{"formula": "zinc-blende gallium(III) phosphide", "sg": "#216", "case": "-1.5% biaxial strain parallel to (001)", "xc": "PBE", "theoretical lowest direct bandgap [eV]": 1.964, "experimental value": "unstrained GaP (F-43m): smallest direct gap = 2.78 eV (298 K, at zone centre)"}
{"formula": "Zr3HfO8", "sg": "Pmm2", "case": "+3% uniaxial strain along [001], other dimensions held", "xc": "HSE06@PBE", "theoretical lowest direct bandgap [eV]": 6.312}
{"formula": "rock-salt calcium monoselenide", "case": "+2.25% [001] uniaxial strain", "xc": "HSE06", "theoretical lowest direct bandgap [eV]": 4.064, "experimental value": "unstrained CaSe (Fm-3m): smallest direct gap = 4.9 eV"}
{"formula": "AlBN2", "sg": "#115", "case": "+3% biaxial strain parallel to (001)", "xc": "GW (G₀W₀@PBE)", "theoretical lowest direct bandgap [eV]": 4.311}
{"formula": "ordered Si0.5Ge2.5N4", "sg": "#6", "case": "-3% biaxial strain parallel to (010)", "xc": "TPSS", "theoretical lowest direct bandgap [eV]": 3.078}
{"formula": "ordered MoS0.5Se1.5", "sg": "#31", "case": "-2.4% (001) biaxial strain, out-of-plane dimension fixed", "xc": "optB88-vdW", "theoretical lowest direct bandgap [eV]": 1.120}
{"formula": "Na3As-type trilithium phosphide", "case": "+1% biaxial strain parallel to (11-20)", "xc": "GW (G₀W₀@PBE)", "theoretical lowest direct bandgap [eV]": 2.908}
{"formula": "RbScS2", "sg": "#166", "xc": "WC", "theoretical lowest direct bandgap [eV]": 2.444}
{"formula": "B3 aluminium phosphide", "case": "at 4 gigapascals", "xc": "GW (G₀W₀@LDA)", "theoretical lowest direct bandgap [eV]": 4.389, "experimental value": "AlP (F-43m) at ambient pressure: smallest direct gap = 3.62 eV"}
{"formula": "ordered Sc0.25Al0.75N", "sg": "#156", "xc": "PBEsol", "theoretical lowest direct bandgap [eV]": 3.024}
{"formula": "CdTeMoO6", "sg": "P-421m", "xc": "rev-vdW-DF2", "theoretical lowest direct bandgap [eV]": 3.162, "experimental value": "band gap = 3.59 eV (tetragonal)"}
{"formula": "B3 beryllium selenide", "xc": "HSE06@PBE", "theoretical lowest direct bandgap [eV]": 5.415, "experimental value": "smallest direct gap = 5.5 eV (zincblende, direct gap at zone centre)"}